DFT results

Q: What does r2SCAN give for silver tantalate (AgTaO3) (R3c)?
A: The isochoric heat capacity (50 K) is 28.5 J/(mol K), the isochoric heat capacity (100 K) is 56.5 J/(mol K), the isochoric heat capacity (200 K) is 88.0 J/(mol K), the isochoric heat capacity (298 K) is 102.5 J/(mol K), the isochoric heat capacity (600 K) is 117.5 J/(mol K) and the isochoric heat capacity (1000 K) is 122.0 J/(mol K).

Q: What does PBEsol+DMFT give for Co4Ni3 (I4/mmm)?
A: The electronic heat capacity coefficient γ is 121.94 mJ/(mol K²).

Q: What does r2SCAN give for K2ScPaS4 (P2/m)?
A: The energy above hull is 50 meV/atom, the cohesive energy is 4.86 eV/atom, the states at Fermi level is 0.41 per eV per atom, the unenhanced Sommerfeld coefficient is 7.68 mJ/(mol K²), the density is 4.05 g/cm³ and the formation energy with spin-orbit coupling is -1.869 eV/atom.

Task: estimate the a learned potential, harmonic, at constant volume, on a structure that the potential relaxed and DFT didn't result for Na3C4S (Immm).
Answer: harmonic heat capacity at 298 K by a learned potential 132.8 J/(mol K)

Task: estimate the PBEsol+DMFT result for VNbAs2P2 (Cm) (in the TaNbAs2P2 lattice).
Answer: electronic heat capacity coefficient γ 1.374 mJ/(mol K²)

Q: What does r2SCAN, quasi-harmonic to first order, at constant pressure, with the electrons' part, if any give for Heusler Ru2MnSi?
A: The heat capacity at constant pressure at 300 K by r2SCAN is 92.0 J/(mol K).

Q: What does PBEsol+DMFT give for Mn3Si (P63/mmc) (remark: not the ground state)?
A: The electronic heat capacity coefficient γ is 49.56 mJ/(mol K²).
In experiments on Mn3Si (Fm-3m), the Sommerfeld coefficient is 68.8 mJ/(mol K²) (roughly, at low temperatures, from the heat capacity, on a polycrystal).

Task: estimate the r2SCAN result for MgAg6Zn12 (R-3m).
Answer: energy above hull 48 meV/atom, cohesive energy 1.95 eV/atom, states at Fermi level 0.21 per eV per atom, unenhanced Sommerfeld coefficient 9.7 mJ/(mol K²) and density 8.14 g/cm³

Q: What does r2SCAN give for ordered Sc3Ga0.5Al1.5 (P2_1/m)?
A: The energy above hull is 47 meV/atom, the cohesive energy is 4.20 eV/atom, the states at Fermi level is 0.65 per eV per atom, the unenhanced Sommerfeld coefficient is 7.60 mJ/(mol K²) and the density is 3.45 g/cm³.

Task: estimate the r2SCAN+rVV10 result for CsYbAlTe3 (Cmcm).
Answer: energy above hull 29 meV/atom, cohesive energy 3.63 eV/atom, states at Fermi level 0.43 per eV per atom, unenhanced Sommerfeld coefficient 6.00 mJ/(mol K²), density 5.41 g/cm³ and formation energy with spin-orbit coupling -1.235 eV/atom

Q: What does r2SCAN+rVV10 give for Y8Au3Te4Se (R-3m)?
A: The energy above hull is 55 meV/atom, the cohesive energy is 5.05 eV/atom, the states at Fermi level is 0.68 per eV per atom, the unenhanced Sommerfeld coefficient is 25.6 mJ/(mol K²), the density is 7.20 g/cm³ and the formation energy with spin-orbit coupling is -1.386 eV/atom.

Task: estimate the r2SCAN+rVV10 result for SnTeSe (C2/m).
Answer: isochoric heat capacity (50 K) 34.5 J/(mol K), isochoric heat capacity (100 K) 58.8 J/(mol K), isochoric heat capacity (200 K) 70.2 J/(mol K), isochoric heat capacity (298 K) 72.6 J/(mol K), isochoric heat capacity (600 K) 74.4 J/(mol K) and isochoric heat capacity (1000 K) 74.7 J/(mol K)

Q: What does a learned potential, quasi-harmonic to first order, at constant pressure, without any electrons' part, on a structure that the potential relaxed and DFT didn't give for Mo2BP3O12 (P6_3/m)?
A: The heat capacity at constant pressure at 300 K by a learned potential is 274 J/(mol K).

Task: estimate the r2SCAN+rVV10 result for Rb2PdSe2 (Immm).
Answer: vibrational entropy (50 K) 38.0 J/(mol K), vibrational entropy (100 K) 94.5 J/(mol K), vibrational entropy (200 K) 170.0 J/(mol K), vibrational entropy (298 K) 217.5 J/(mol K), vibrational entropy (600 K) 303.0 J/(mol K) and vibrational entropy (1000 K) 366.5 J/(mol K)

Task: estimate the r2SCAN result for BaCrS2 (P4/nmm).
Answer: vibrational entropy (50 K) 17.6 J/(mol K), vibrational entropy (100 K) 50.0 J/(mol K), vibrational entropy (200 K) 102.4 J/(mol K), vibrational entropy (298 K) 138.0 J/(mol K), vibrational entropy (600 K) 205.2 J/(mol K) and vibrational entropy (1000 K) 255.6 J/(mol K)

Task: estimate the PBEsol+DMFT result for Nb2AlC (R-3m).
Answer: electronic heat capacity coefficient γ 5.496 mJ/(mol K²)
Measurements on Nb2AlC (MAX phase, P63/mmc) find a Sommerfeld coefficient of 6 mJ/(mol K²) (low-temperature heat capacity).